Calculated properties

With r²SCAN, we obtain for the Ta-V-Mo compound Ta3VMo8 (space group Immm) a states at Fermi level with spin-orbit coupling of 0.43 per eV per atom. Calculations on hafnium palladium cobalt silicide (HfPd2CoSi4) (space group Pm) with GGA-PBEsol yield a theoretical band gap of 0.0 eV. Calculations on L12 Fe3Ga (space group Pm-3m) (+3% shear deformation between [001] and [110]) with r2SCAN+SOC yield a magnetic moment of 1.8 μB/atom. With r2SCAN with HSE06 band edges, we obtain for O on S's site in 6H-ZnS (space group P63mc) (site 2a at 0 0 0.13, in the growth that favours it most) a formation energy with Fermi level at valence band top (charge +2) of 1.59 eV, a formation energy with Fermi level at valence band top (charge 0) of 0.62 eV, a formation energy with Fermi level at valence band top (charge -1) of 4.22 eV and a formation energy with Fermi level at valence band top (charge -2) of 8.11 eV. With r²SCAN, we obtain for SrNiC2 (space group Amm2) (at 600 K) a lattice thermal conductivity (a) of 5.3 W/(m K), a lattice thermal conductivity (b) of 7.6 W/(m K) and a lattice thermal conductivity (c) of 8.3 W/(m K). With a hybrid's calculation of manganese's light (HSE06 ΔSCF on r2SCAN+U's structure, scaled to measurement), we obtain for B2CaGeO6 (space group R-3) an energy of Mn²⁺'s emission of 2.368 eV. Calculations on Se5Te3Y4 (space group Fmm2) with GGA-PBEsol (remark: doubtful: the cell and its end members may not have kept one structure) yield an energy of mixing from YTe2 and YSe2 in the P4/nmm structure of 34.58 meV/atom. Measurements on Al3Ni2 (P-3m1) find a = 4.036, c = 4.9 Å (Ni2Al3 type) and a density of 4.787 g/cm³ (X-ray). With r²SCAN, we obtain for δ-Al3Ni2 a lattice constant a of 4.006 Å, a lattice constant c of 4.863 Å, a density of 4.873 g/cm³, a mean distance to the nearest neighbour of 2.420 Å, a shortest distance from Ni to its first shell of neighbours of 2.419 Å and a longest distance from Ni to its first shell of neighbours of 2.714 Å.